When tetragonal C2NbTi (No. 123) is calculated with r2SCAN meta-GGA, the total e–ph coupling constant is 0.57, the partial λ of the lowest three phonon branches relative to λ_tot is 42 %, the critical temperature for superconductivity is 4.8 K, the superconducting critical temperature Tc (anisotropic calculation) is 5.5 K, the McMillan Tc is 5.6 K and the Allen–Dynes Tc is 5.7 K.
When B13C2 (R-3m) is calculated with r2SCAN meta-GGA, the total e–ph coupling constant is 0.78, the partial λ of the lowest three phonon branches relative to λ_tot is 15 %, the critical temperature for superconductivity is 27 K, the superconducting critical temperature Tc (anisotropic calculation) is 29 K, the McMillan Tc is 28 K and the Allen–Dynes Tc is 30 K.
We ran r2SCAN meta-GGA on Nb (Im-3m) and found that its total e–ph coupling constant is 1.60, its critical temperature for superconductivity is 17 K, its superconducting critical temperature Tc (anisotropic calculation) is 17 K, its McMillan Tc is 14 K, its Allen–Dynes Tc is 16 K and its superconducting gap Δ is 3.2 meV. Measurements on it find an electron–phonon coupling constant of 1.22 (inversion of superconducting tunnelling spectra) and a superconducting temperature of 9.26 K (zero magnetic field).
When NiGaSn (F-43m) is calculated with PBEsol+SOC, the total e–ph coupling constant is 0.34, the partial λ of the lowest three phonon branches relative to λ_tot is 45 %, the critical temperature for superconductivity is 0.00 K, the superconducting critical temperature Tc (anisotropic calculation) is 0.00 K, the electronic specific heat coefficient γ including electron-phonon enhancement is 3.1 mJ/(K² mol of formula units) and the sum of the spin-up and spin-down DOS at the Fermi energy is 0.33 per eV per atom.
When orthorhombic FePt5 (No. 65) is calculated with DFT (PBEsol), the spin-resolved e-ph coupling parameter λ (minority spin) is 0.38 and the transport EPC parameter in the minority spin channel is 0.42.
When tetragonal Al2Au2Th (No. 129) is calculated with PBEsol+SOC, the total e–ph coupling constant is 0.37, the partial λ of the lowest three phonon branches relative to λ_tot is 24 %, the critical temperature for superconductivity is 0.12 K, the superconducting critical temperature Tc (anisotropic calculation) is 0.14 K, the McMillan Tc is 0.13 K and the Allen–Dynes Tc is 0.13 K.
We ran r2SCAN meta-GGA on tetragonal In8La2Rh (No. 123) and found that its total e–ph coupling constant is 0.36, its partial λ of the lowest three phonon branches relative to λ_tot is 16 %, its critical temperature for superconductivity is 0.00 K, its superconducting critical temperature Tc (anisotropic calculation) is 0.00 K, its electronic specific heat coefficient γ including electron-phonon enhancement is 13 mJ/(K² mol of formula units) and its sum of the spin-up and spin-down DOS at the Fermi energy is 0.37 per eV per atom.
When zirconium tin carbide MAX phase is calculated with PBEsol+SOC, the total e–ph coupling constant is 0.45, the partial λ of the lowest three phonon branches relative to λ_tot is 18 %, the critical temperature for superconductivity is 0.89 K, the superconducting critical temperature Tc (anisotropic calculation) is 1.9 K, the McMillan Tc is 1.1 K and the Allen–Dynes Tc is 1.1 K.
When cubic Co8N (No. 225) is calculated with DFT (PBEsol), the spin-resolved e-ph coupling parameter λ (minority spin) is 0.52 and the transport EPC parameter in the minority spin channel is 0.52.
We ran r2SCAN meta-GGA on CaCu5 (P6/mmm) and found that its total e–ph coupling constant is 0.21, its partial λ of the lowest three phonon branches relative to λ_tot is 28 %, its critical temperature for superconductivity is 0.00 K, its superconducting critical temperature Tc (anisotropic calculation) is 0.00 K, its electronic specific heat coefficient γ including electron-phonon enhancement is 6.3 mJ/(K² mol of formula units) and its sum of the spin-up and spin-down DOS at the Fermi energy is 0.37 per eV per atom.
When hexagonal Al3Hf4 (No. 191) is calculated with PBEsol+SOC, the total e–ph coupling constant is 0.23, the partial λ of the lowest three phonon branches relative to λ_tot is 18 %, the critical temperature for superconductivity is 0.00 K, the superconducting critical temperature Tc (anisotropic calculation) is 0.00 K, the electronic specific heat coefficient γ including electron-phonon enhancement is 7.7 mJ/(K² mol of formula units) and the sum of the spin-up and spin-down DOS at the Fermi energy is 0.38 per eV per atom.
When Ti3CSe (Cmcm) is calculated with r2SCAN meta-GGA, the total e–ph coupling constant is 0.36, the partial λ of the lowest three phonon branches relative to λ_tot is 25 %, the critical temperature for superconductivity is 0.18 K, the superconducting critical temperature Tc (anisotropic calculation) is 0.20 K, the McMillan Tc is 0.21 K and the Allen–Dynes Tc is 0.21 K.
When τ-boride B6Co21Hf2 is calculated with DFT (PBEsol), the spin-resolved e-ph coupling parameter λ (minority spin) is 0.44 and the transport EPC parameter in the minority spin channel is 0.47.
When hexagonal Ge3Hf5 (No. 193) is calculated with PBEsol+SOC, the total e–ph coupling constant is 0.25, the partial λ of the lowest three phonon branches relative to λ_tot is 9 %, the critical temperature for superconductivity is 0.00 K, the superconducting critical temperature Tc (anisotropic calculation) is 0.00 K, the electronic specific heat coefficient γ including electron-phonon enhancement is 8.8 mJ/(K² mol of formula units) and the sum of the spin-up and spin-down DOS at the Fermi energy is 0.37 per eV per atom.
We ran r2SCAN meta-GGA on Ni2Zn11 (I-43m) and found that its total e–ph coupling constant is 0.14, its partial λ of the lowest three phonon branches relative to λ_tot is 20 %, its critical temperature for superconductivity is 0.00 K, its superconducting critical temperature Tc (anisotropic calculation) is 0.00 K, its electronic specific heat coefficient γ including electron-phonon enhancement is 3.2 mJ/(K² mol of formula units) and its sum of the spin-up and spin-down DOS at the Fermi energy is 0.09 per eV per atom.
We ran DFT (PBEsol) on PuTe2 (P4/nmm) and found that its spin-resolved e-ph coupling parameter λ (minority spin) is 0.38 and its transport EPC parameter in the minority spin channel is 0.55.
When tetragonal CoFe8 (No. 139) is calculated with DFT (PBEsol), the spin-resolved e-ph coupling parameter λ (minority spin) is 0.25 and the transport EPC parameter in the minority spin channel is 0.26.
We ran r2SCAN meta-GGA on hexagonal B2Ir3Tb (No. 191) and found that its total e–ph coupling constant is 0.95, its partial λ of the lowest three phonon branches relative to λ_tot is 63 %, its superconducting critical temperature Tc in the absence of 4f moments is 5.6 K, its superconducting transition temperature from an anisotropic calculation without 4f moments is 6.8 K, its superconducting transition temperature from the McMillan equation without 4f moments is 6.1 K and its critical temperature Tc from the Allen–Dynes formula with the 4f electrons treated as nonmagnetic is 6.5 K.
When CaMn3V4O12 (Im-3) is calculated with DFT (PBEsol), the spin-resolved e-ph coupling parameter λ (minority spin) is 0.13 and the transport EPC parameter in the minority spin channel is 0.14.
When fluorite-type PtGa2 (Fm-3m) is calculated with PBEsol+SOC, the total e–ph coupling constant is 0.65, the partial λ of the lowest three phonon branches relative to λ_tot is 68 %, the critical temperature for superconductivity is 1.9 K, the superconducting critical temperature Tc (anisotropic calculation) is 1.9 K, the McMillan Tc is 2.2 K and the Allen–Dynes Tc is 2.3 K. As measured, PtGa2 (Fm-3m) has a superconducting temperature of 1.8 K (CaF2 type).
We ran PBEsol+SOC on C15 Au2Na and found that its total e–ph coupling constant is 0.23, its partial λ of the lowest three phonon branches relative to λ_tot is 35 %, its critical temperature for superconductivity is 0.00 K, its superconducting critical temperature Tc (anisotropic calculation) is 0.00 K, its electronic specific heat coefficient γ including electron-phonon enhancement is 2.2 mJ/(K² mol of formula units) and its sum of the spin-up and spin-down DOS at the Fermi energy is 0.25 per eV per atom.
We ran PBEsol+SOC on hexagonal Al3Ca3Ge2Pt (No. 189) and found that its total e–ph coupling constant is 0.26, its partial λ of the lowest three phonon branches relative to λ_tot is 14 %, its critical temperature for superconductivity is 0.00 K, its superconducting critical temperature Tc (anisotropic calculation) is 0.00 K, its electronic specific heat coefficient γ including electron-phonon enhancement is 8.1 mJ/(K² mol of formula units) and its sum of the spin-up and spin-down DOS at the Fermi energy is 0.30 per eV per atom.
We ran r2SCAN meta-GGA on tetragonal BCNiZr (No. 129) and found that its total e–ph coupling constant is 0.58, its partial λ of the lowest three phonon branches relative to λ_tot is 21 %, its critical temperature for superconductivity is 4.6 K, its superconducting critical temperature Tc (anisotropic calculation) is 6.3 K, its McMillan Tc is 5.3 K and its Allen–Dynes Tc is 5.4 K.
We ran r2SCAN meta-GGA on tetragonal Cu2Sc (No. 139) and found that its total e–ph coupling constant is 0.23, its partial λ of the lowest three phonon branches relative to λ_tot is 50 %, its critical temperature for superconductivity is 0.00 K, its superconducting critical temperature Tc (anisotropic calculation) is 0.00 K, its electronic specific heat coefficient γ including electron-phonon enhancement is 3.2 mJ/(K² mol of formula units) and its sum of the spin-up and spin-down DOS at the Fermi energy is 0.37 per eV per atom.